We ran r2SCAN+rVV10 on C8H24As6BiN2RbS12 [No. 148] and found that its ΔE_f is -0.24 eV atom⁻¹.
We ran r2SCAN+rVV10 on Rb2SnO2 [No. 2] and found that its ΔE_f is -1.56 eV atom⁻¹.
We ran r2SCAN on Y4AsSe3 [P4/mmm] and found that its ΔE_f is -1.99 eV atom⁻¹.
We ran r2SCAN on Sc8As3Se4 [No. 12] and found that its ΔE_f is -1.61 eV atom⁻¹.
When LaYH2Cl4 [No. 187] is calculated with r2SCAN+rVV10, the ΔE_f is -2.11 eV atom⁻¹.
We ran rVV10 on Pb2H2Cl4 [P21/c] and found that its ΔE_f is -0.66 eV atom⁻¹.
We ran MACE-MPA-0 (machine-learned potential) on LaLuCu2O2Te2 [No. 99] and found that its ΔE_f is -1.90 eV atom⁻¹.
Experimentally, CrB2 (P6/mmm) has a formation enthalpy of -119 kJ/mol (at 298 K, by solute-solvent drop calorimetry). We ran MACE-MPA-0 (machine-learned potential) on CrB2 (chromium diboride) [No. 166] and found that its ΔE_f is -0.40 eV atom⁻¹.
We ran LDA on PtSnSe [No. 29] (remark: doubtful: it includes the strain energy of another functional's geometry) and found that its ΔE_f is -0.60 eV atom⁻¹.
When Mg2Mn3O8 [No. 31] is calculated with r2SCAN+U, the ΔE_f is -2.27 eV atom⁻¹.
When Sn2SiSe6 [R-3] is calculated with r2SCAN+D3(BJ), the ΔE_f is -0.41 eV atom⁻¹.
Experiment gives K2TiSi3O9 (P63/m) a formation enthalpy of -4395.1 kJ/mol, or -3.0368 eV/atom (wadeite, 298 K, drop-solution calorimetry). We ran r2SCAN on wadeite-type K2TiSi3O9 and found that its ΔE_f is -2.97 eV atom⁻¹.
We ran r2SCAN on SrGeP2O8 [No. 12] and found that its ΔE_f is -2.60 eV atom⁻¹.
We ran r2SCAN on RhGeF6 [No. 2] and found that its ΔE_f is -2.16 eV atom⁻¹.
When Mg3Au2Al5 [No. 12] is calculated with r2SCAN, the ΔE_f is -0.30 eV atom⁻¹.
When LiZr3TaN6 [C2] is calculated with PBEsol, the ΔE_f is -1.49 eV atom⁻¹.
We ran r2SCAN on RbSi2BO6 [No. 19] and found that its ΔE_f is -2.84 eV atom⁻¹.
We ran r2SCAN on BaMgRhGa2 [No. 123] and found that its ΔE_f is -0.54 eV atom⁻¹.
We ran r2SCAN+rVV10 on GdHBr2 [P63/mmc] and found that its ΔE_f is -1.74 eV atom⁻¹.
We ran RPA@r2SCAN on Ag2TiN2 [No. 164] and found that its ΔE_f is -0.20 eV atom⁻¹.
When CaAu2Ge2 [No. 139] is calculated with r2SCAN, the ΔE_f is -0.36 eV atom⁻¹.
We ran r2SCAN+rVV10 on MgIrAs2Se6 [No. 29] and found that its ΔE_f is -0.43 eV atom⁻¹.
When ScMg3Pd6 [No. 11] is calculated with r2SCAN, the ΔE_f is -0.74 eV atom⁻¹.
We ran WC on Pd2NiGa [No. 123] and found that its ΔE_f is -0.37 eV atom⁻¹.